Calculated properties

[GAM] RbBaP (P63/mmc): lowest zone-center optical phonon frequency (negative if imaginary) = -27.26 cm^-1
[r2SCAN+D4] Li2O (Fm-3m), +4.5% uniaxial strain along [001]: lowest zone-center optical phonon frequency (negative if imaginary) = 431.3 cm^-1, ε∞ (isotropic average) = 2.744, n∞ (orientational average) = 1.657, double refraction (ne − no) = -0.002; vs expt.: unstrained Li2O (Fm-3m): electronic permittivity = 2.68 (infrared reflectivity); unstrained Li2O (cubic, Fm-3m): refractive index = 1.644 (at 589 nm, 298 K)
[HSE06] rhombohedral Sn2LiNaBr6 (#146), at the lattice parameters of NaLiSn2Cl6: lowest zone-center optical phonon frequency (negative if imaginary) = 42.86 cm^-1
[PET-OMAD-S (machine-learned potential)] Cd3BeS3Te (P3m1): lowest zone-center optical phonon frequency (negative if imaginary) = 23.13 cm^-1
[PBEsol] cubic SnAlPt (#216): lowest zone-center optical phonon frequency (negative if imaginary) = 165.6 cm^-1, dimensionless electron–phonon coupling λel-ph = 0.414, 300 K electron mean free path = 12.03 nm
[PBEsol] rhombohedral ordered Cd0.5Zn0.5Te (#160), under +4.5% shear between [1-100] and [0001]: lowest zone-center optical phonon frequency (negative if imaginary) = 32.10 cm^-1
[r2SCAN] trigonal Mn2SiMoC4 (#156): lowest zone-center optical phonon frequency (negative if imaginary) = 79.85 cm^-1
[PBEsol] tetragonal PtRh2LuB (#123): lowest zone-center optical phonon frequency (negative if imaginary) = 87.21 cm^-1
[optPBE-vdW] cubic Pt3Nb (#221), at the lattice parameters of NbRh3: lowest zone-center optical phonon frequency (negative if imaginary) = 124.2 cm^-1
[PET-OMat-S (machine-learned potential)] orthorhombic NbW2TiSi4 (#25): lowest zone-center optical phonon frequency (negative if imaginary) = 76.87 cm^-1
[PBEsol] orthorhombic GaAuSTe (#24), at the lattice parameters of AgGaSTe: lowest zone-center optical phonon frequency (negative if imaginary) = -28.29 cm^-1
[PBEsol] monoclinic In4P3N (#8): lowest zone-center optical phonon frequency (negative if imaginary) = 46.05 cm^-1